r2SCAN+rVV10 run on Na3Y3NpTe8 in R-3m finished: volume per atom = 33.0 Å³ per atom
DFT-r2SCAN run on La3MgIr2 in Ibam finished: volume per atom = 28.2 Å³ per atom
DFT-PBEsol run on VPt3 in Pm-3m, +3% biaxial strain in the (001) plane finished: volume per atom = 14.9 Å³ per atom [experiment: unstrained VPt3 (Pm-3m): volume 14.59 Å³/atom (diffraction)]
DFT-PBEsol run on NaMgBi in R-3m finished: volume per atom = 29.8 Å³ per atom